Simulation summary

When Cs3 O6 Te2 Tl1 (space group P3m1, trigonal) is calculated with HSE, the theoretical band gap is 3.3 eV.

When Ba1 Ca1 H6 Os1 (space group F4̄3m, cubic) is calculated with r²SCAN, the theoretical band gap is 2.6 eV.

We ran r2SCAN+rVV10 on Ag2 I1 In1 S2 (space group Pnma, orthorhombic) and found that its theoretical band gap is 0.7 eV.

We ran HSE on Nb1 O4 Sb1 (space group Pnna, orthorhombic) and found that its theoretical band gap is 3.6 eV. Experiment gives Nb1 O4 Sb1 (Pna21) a band gap of 3.1 eV (powder, diffuse reflectance).

When Li1 O1 Rb1 (space group P4/nmm, tetragonal) is calculated with GGA-PBEsol (remark: doubtful), the theoretical band gap is 1.1 eV.

We ran GGA-PBEsol on ZnTe (space group F-43m) (-1.2% biaxial strain in the (001) plane) and found that its theoretical band gap is 1.3 eV. Measurements on unstrained ZnTe (F-43m) find a band gap of 2.2 eV (approximate).

We ran HSE on As4 Pa2 Zn1 (space group I4̄2d, tetragonal) and found that its theoretical band gap is 0.4 eV.

We ran r2SCAN+rVV10 on H3 O5 Re1 (space group P4₁, tetragonal) and found that its theoretical band gap is 4.5 eV.

When rosiaite-type PbSb₂O₆ is calculated with HSE, the theoretical band gap is 3.5 eV. When it is measured, the optical gap is 3.54 eV (taking the edge as indirect, at an unstated temperature, by diffuse reflectance, on a powder).

When Cu1 Sb1 Te1 (space group Cmcm, orthorhombic) is calculated with rev-vdW-DF2, the theoretical band gap is 0.0 eV.

When Ag3 Li1 O2 (space group Ibam, orthorhombic) is calculated with DD-r2SCANH with spin-orbit coupling, the theoretical band gap is 2.0 eV.

We ran r²SCAN on Li2 S3 Ti1 (space group Immm, orthorhombic) and found that its theoretical band gap is 0.2 eV.

We ran HSE on Br5 Cs3 I2 Pb2 (space group I4/mmm, tetragonal) and found that its theoretical band gap is 2.5 eV.

We ran HSE on rock-salt LiBr (space group Fm-3m) and found that its theoretical band gap is 6.2 eV. In the lab, it shows a band gap of 7.95 eV (NaCl structure).

When H2 Ti1 Zr1 (space group Pmmm, orthorhombic) is calculated with r²SCAN, the theoretical band gap is 0.0 eV.

When Al2 Cu1 Rh1 (space group P4/mmm, tetragonal) is calculated with RPBE, the theoretical band gap is 0.0 eV.

We ran HSE on O3 Rb4 Zn1 (space group P1̄, triclinic) and found that its theoretical band gap is 3.0 eV.

We ran GGA-PBEsol on C6 Ta1 V4 W1 (space group P6̄, hexagonal) (biaxial ε_∥ = +0.8%, (0001) plane) and found that its theoretical band gap is 0.0 eV.

We ran PBE0@PBE on Se1 Zn1 (under biaxial strain of +2% in the (001) plane, other dimensions fixed) and found that its theoretical band gap is 2.9 eV. Experiment gives unstrained Se1 Zn1 (sphalerite, F-43m) a band gap of 2.58 eV (at Γ).

We ran HSE on Ba1 Hg1 O2 (space group R3̄m, rhombohedral) and found that its theoretical band gap is 4.0 eV.

When As1 Cd1 N1 Th1 (space group R3̄m, rhombohedral) is calculated with HSE06+D3, the theoretical band gap is 1.1 eV.

We ran r2SCAN+U on Ba1 Fe1 O8 P2 (space group C2/m, monoclinic) and found that its theoretical band gap is 0.0 eV.

When C1 K1 O2 Ti2 (space group P3̄m1, trigonal) is calculated with r²SCAN, the theoretical band gap is 0.0 eV.

When Ca1 Rb2 S2 (space group Ibam, orthorhombic) is calculated with HSE, the theoretical band gap is 3.5 eV.